Computed values

r²SCAN gives Pb5Bi4SnGeTe13 in P1 a cell volume per atom of 36 Å³ per atom.
r²SCAN predicts that YIrP in I41md has a cell volume per atom of 19 Å³ per atom.
r²SCAN gives Sr3Zn2In in Cmmm a cell volume per atom of 31 Å³ per atom.
r²SCAN gives Cu8ZnIn2 in Immm a cell volume per atom of 14 Å³ per atom.
r²SCAN predicts that InAl3Sb2As2 in P3m1 has a cell volume per atom of 27 Å³ per atom.
BLYP gives IrRhSn4 in P4/mmm a cell volume per atom of 24 Å³ per atom.
r²SCAN predicts that Mn3Fe in Pmm2 has a cell volume per atom of 14 Å³ per atom.
r²SCAN gives LaNiGe3 in I4mm a cell volume per atom of 19 Å³ per atom.
LDA predicts that YTaN2O in P4mm (remark: doubtful: it relaxed to a cell whose proportions differ from the given one's by over 8%) has a cell volume per atom of 13 Å³ per atom.
r²SCAN+rVV10 predicts that Hg3ZrSe2Cl6 in P21/c has a cell volume per atom of 27 Å³ per atom. Measurements on it find a volume of 27.17 Å³/atom (diffraction).
r²SCAN gives Ca4Ag2Zn in R-3m a cell volume per atom of 28 Å³ per atom.
GGA-PBEsol gives rutile vanadium(IV) oxide (uniaxial strain ∥ [110]: -0.75%) a cell volume per atom of 10 Å³ per atom. In experiments on unstrained VO2 (P42/mnm), the volume is 9.77 Å³/atom (diffraction).
N12 predicts that Sr2CdAgIn2 in Cm has a cell volume per atom of 28 Å³ per atom.
r²SCAN predicts that YSc2Si4 in Immm has a cell volume per atom of 18 Å³ per atom.
r²SCAN+rVV10 gives HfZr2N4 in Pnma a cell volume per atom of 12 Å³ per atom.
PBEsol+D3(BJ) predicts that BiSbSe2Te in P21/m has a cell volume per atom of 28 Å³ per atom.